At the HSE06 level, K2NiF4-type strontium orthostannate (I4/mmm) shows a Young's modulus in HSE06 of 180 GPa, a shear modulus of 71.4 GPa, a bulk modulus in HSE06 of 126 GPa and a polycrystalline Poisson's ratio of 0.261. Experiment gives it a bulk modulus of 122 GPa (powder, synchrotron XRD in a diamond anvil cell).